Compound & Space group & Case & Theory & Remark & Result & measured \\
\hline
Y2ScRu3 & Cmmm & - & r²SCAN & - & convex hull distance ΔE_hull 49 meV per atom; cohesive energy per atom 5.55 eV per atom; DOS at the Fermi level 0.68 per eV per atom; γ_bare 9.66 mJ/(mol K²); mass density 7.90 g/cm³ & - \\
La3AuN & Pnma & - & r2SCAN+rVV10 & - & convex hull distance ΔE_hull 0.0 meV per atom; cohesive energy per atom 5.30 eV per atom; DOS at the Fermi level 0.56 per eV per atom; γ_bare 6.55 mJ/(mol K²); mass density 8.23 g/cm³; formation enthalpy with spin-orbit coupling -1.061 eV per atom & - \\
A15 Mo3Si & Pm-3n & - & PBEsol+DMFT & - & γ 4.932 mJ/(mol K²) & - \\
TiCo3Al2 & P4/mmm & - & PBEsol+DMFT & - & γ 21.498 mJ/(mol K²) & - \\
Rh2GaB2 & I4/mmm & - & PBEsol+DMFT & - & γ 4.145 mJ/(mol K²) & - \\
amorphous B-Si-Al-Zn-O (cation ratio B:Si:Al:Zn = 52:22:16:10) & - & - & r2SCAN+rVV10 & a learned potential made the glass & phonon contribution to the entropy at 300 K 1.72 k_B per atom; E_ZPE 112 meV per atom & - \\
BaIrIn4 & Pmma & - & r²SCAN & - & entropy of lattice vibrations at 50 K 48.0 J/(mol K); entropy of lattice vibrations at 100 K 120.6 J/(mol K); entropy of lattice vibrations at 200 K 214.2 J/(mol K); entropy of lattice vibrations at 298 K 271.8 J/(mol K); entropy of lattice vibrations at 600 K 375.0 J/(mol K); entropy of lattice vibrations at 1000 K 451.2 J/(mol K) & - \\
ZrMoN & P4/nmm & P = 16 GPa & PBEsol+DMFT & - & γ 2.775 mJ/(mol K²) & - \\
GaSnMoO6 & P42nm & - & r2SCAN+U & - & constant-volume heat capacity at 50 K 16.2 J/(mol K); constant-volume heat capacity at 100 K 57.6 J/(mol K); constant-volume heat capacity at 200 K 126.0 J/(mol K); constant-volume heat capacity at 298 K 164.7 J/(mol K); constant-volume heat capacity at 600 K 206.1 J/(mol K); constant-volume heat capacity at 1000 K 217.8 J/(mol K) & - \\
NbCoAl5 & P4/mmm & - & r²SCAN & - & convex hull distance ΔE_hull 93 meV per atom; cohesive energy per atom 4.53 eV per atom; DOS at the Fermi level 0.43 per eV per atom; γ_bare 7.07 mJ/(mol K²); mass density 4.48 g/cm³ & - \\
K3Cu3P2 & R-3m & - & PET-OMAD-S (machine-learned potential) & - & minimum optical phonon frequency ω_min at the Γ point (imaginary modes negative) 74.41 cm⁻¹; average linear CTE at 300 K 36.64 ppm/°C; CTE perpendicular to c at 300 K 54.89 ppm/°C; linear expansion coefficient α∥c at 300 K 0.146 ppm/°C; Grüneisen γ(300 K) 1.766; isobaric heat capacity at 300 K 199.12 J/(mol K) & - \\
NiIn with zinc occupying 2 out of 12 nickel sites and aluminum occupying 2 out of 12 indium sites & - & - & r²SCAN & it fails the test of stability & relative formation volume ΔVf/V_elements -5.15 %; formation energy -0.238 eV/atom; energy above competing phases 0.061 eV/atom & - \\
ScGeSe & P4/nmm & - & r²SCAN & - & convex hull distance ΔE_hull 140 meV per atom; cohesive energy per atom 4.65 eV per atom; DOS at the Fermi level 0.35 per eV per atom; γ_bare 2.49 mJ/(mol K²); mass density 5.55 g/cm³ & - \\
Mn3Fe3Si2 & R3m & - & r²SCAN & - & entropy of lattice vibrations at 50 K 10.4 J/(mol K); entropy of lattice vibrations at 100 K 48.0 J/(mol K); entropy of lattice vibrations at 200 K 135.2 J/(mol K); entropy of lattice vibrations at 298 K 202.4 J/(mol K); entropy of lattice vibrations at 600 K 333.6 J/(mol K); entropy of lattice vibrations at 1000 K 433.6 J/(mol K) & - \\
2H-Y2Ni7 & - & - & r²SCAN & - & convex hull distance ΔE_hull 0.0 meV per atom; cohesive energy per atom 4.87 eV per atom; DOS at the Fermi level 0.82 per eV per atom; γ_bare 17.37 mJ/(mol K²); mass density 7.86 g/cm³ & Y2Ni7 (R-3m): Sommerfeld coefficient 52.29 mJ/(mol K²) (at low temperatures, by calorimetry, on a polycrystal) \\
Fe3Co5 & I4/mmm & - & PBEsol+DMFT & - & γ 109.28 mJ/(mol K²) & - \\
Sr3Ir2Sb4 & C2/m & - & r2SCAN+rVV10 & - & convex hull distance ΔE_hull 118 meV per atom; cohesive energy per atom 4.33 eV per atom; DOS at the Fermi level 0.38 per eV per atom; γ_bare 8.10 mJ/(mol K²); mass density 7.78 g/cm³; formation enthalpy with spin-orbit coupling -0.739 eV per atom & - \\
Ag2MnAuCl6 & P1 & - & r2SCAN+U+rVV10 & - & convex hull distance ΔE_hull 75 meV per atom; DOS at the Fermi level 0.15 per eV per atom; γ_bare 3.4 mJ/(mol K²); mass density 4.83 g/cm³; formation enthalpy with spin-orbit coupling -0.775 eV per atom & - \\
amorphous Ge23Se42Te35 & - & - & r2SCAN+rVV10 & a learned potential made the glass & phonon contribution to the entropy at 300 K 5.30 k_B per atom; E_ZPE 24.3 meV per atom & - \\
MnRuSe2 & P-4m2 & - & r2SCAN+rVV10 & - & convex hull distance ΔE_hull 312 meV per atom; cohesive energy per atom 4.25 eV per atom; DOS at the Fermi level 0.39 per eV per atom; γ_bare 3.68 mJ/(mol K²); mass density 6.38 g/cm³ & - \\
Sc4PdGa3 & Pmm2 & - & r²SCAN & - & convex hull distance ΔE_hull 22 meV per atom; cohesive energy per atom 4.31 eV per atom; DOS at the Fermi level 0.60 per eV per atom; γ_bare 11.28 mJ/(mol K²); mass density 5.33 g/cm³ & - \\
CaCoPN & P4/nmm & - & r²SCAN & - & convex hull distance ΔE_hull 0.0 meV per atom; cohesive energy per atom 4.86 eV per atom; DOS at the Fermi level 0.24 per eV per atom; γ_bare 2.24 mJ/(mol K²); mass density 4.55 g/cm³ & - \\
Y8Fe & P-62m & - & PBEsol+DMFT & - & γ 49.788 mJ/(mol K²) & - \\
NbZr2CN2 & I4mm & keeping the HfZr2CN2 lattice & PBEsol+DMFT & - & γ 4.986 mJ/(mol K²) & - \\
Sc3Al5O12 & Ia-3d & element: Sc & a learned potential, harmonic, at constant volume, without any electrons' part, on a structure that the potential relaxed and DFT didn't & - & harmonic heat capacity at 298 K by a learned potential 334 J/(mol K) & - \\
RbPtPb2 & Cmcm & - & r²SCAN & - & convex hull distance ΔE_hull 0.0 meV per atom; cohesive energy per atom 3.37 eV per atom; DOS at the Fermi level 0.41 per eV per atom; γ_bare 3.84 mJ/(mol K²); mass density 9.47 g/cm³; formation enthalpy with spin-orbit coupling -0.327 eV per atom & - \\
amorphous antimony-tellurium-selenium-sulfur (24 at.% Sb, 28 at.% Te, 28 at.% Se and 20 at.% S) & - & - & r2SCAN+rVV10 & a learned potential made the glass & phonon contribution to the entropy at 300 K 5.35 k_B per atom; E_ZPE 23.4 meV per atom & - \\
La2PdSi & Amm2 & - & PBEsol+DMFT & - & γ 6.336 mJ/(mol K²) & - \\
monoclinic zinc metasilicate pyroxene (ZnSiO3) & - & - & r²SCAN & - & constant-volume heat capacity at 50 K 13.0 J/(mol K); constant-volume heat capacity at 100 K 34.0 J/(mol K); constant-volume heat capacity at 200 K 65.0 J/(mol K); constant-volume heat capacity at 298 K 84.0 J/(mol K); constant-volume heat capacity at 600 K 109.5 J/(mol K); constant-volume heat capacity at 1000 K 118.5 J/(mol K) & heat capacity 84.8 J/(mol K) (monoclinic, 298 K) \\
BaRh4Sb12 & Im-3 & - & r2SCAN+rVV10 & - & convex hull distance ΔE_hull 12 meV per atom; cohesive energy per atom 4.01 eV per atom; DOS at the Fermi level 0.46 per eV per atom; γ_bare 18.5 mJ/(mol K²); mass density 8.10 g/cm³; formation enthalpy with spin-orbit coupling -0.531 eV per atom & - \\
Pt2ZnSi2 & C2/m & - & r²SCAN & - & convex hull distance ΔE_hull 51 meV per atom; cohesive energy per atom 4.97 eV per atom; DOS at the Fermi level 0.27 per eV per atom; γ_bare 3.15 mJ/(mol K²); mass density 10.59 g/cm³; formation enthalpy with spin-orbit coupling -0.522 eV per atom & - \\
Au2In3 & P63/mmc & - & r²SCAN & - & convex hull distance ΔE_hull 2 meV per atom; cohesive energy per atom 3.11 eV per atom; DOS at the Fermi level 0.36 per eV per atom; γ_bare 4.20 mJ/(mol K²); mass density 10.59 g/cm³; formation enthalpy with spin-orbit coupling -0.313 eV per atom & - \\